Simulation summary

Calculations on C₁₀H₈Cl₃NOS [P1̄] with r²SCAN+rVV10 yield a mean atomic volume of 12 Å3/atom. Experiment gives it a volume of 12.88 Å³/atom (298 K, diffraction).
With PBE, we obtain for Cs2AgSbCl6 double perovskite [Fm-3m] a mean atomic volume of 32 Å3/atom. In experiments on Cs2AgSbCl6 (Fm-3m), the volume is 30.32 Å³/atom (213 K, diffraction).
With r2SCAN, we obtain for KNaMo₂O₆ [P4/mmm] a mean atomic volume of 12 Å3/atom.
With r2SCAN, we obtain for Sc₆PtAl₅ [Cmmm] a mean atomic volume of 19 Å3/atom.
Calculations on NdYSc₂O₆ [P4₂mc] with r2SCAN yield a mean atomic volume of 13 Å3/atom.
Calculations on Zr₃S₄ [Cmmm] with r2SCAN yield a mean atomic volume of 20 Å3/atom.
With r2SCAN, we obtain for SrCa2F7 [Cm] a mean atomic volume of 13 Å3/atom.
Calculations on Sn₂BiAsSe₅ [Cmc2₁] with PBEsol yield a mean atomic volume of 27 Å3/atom.
With r²SCAN+U, we obtain for YbCoGaO₄ [R3m] a mean atomic volume of 12 Å3/atom.
With r2SCAN, we obtain for In₃As₂Sb [Pmn2₁] a mean atomic volume of 31 Å3/atom.
Calculations on Hf₃Sn [Pm3̄m] with r2SCAN yield a mean atomic volume of 22 Å3/atom.
Calculations on Rb2(O2)F2 [P21/c] with r2SCAN yield a mean atomic volume of 22 Å3/atom.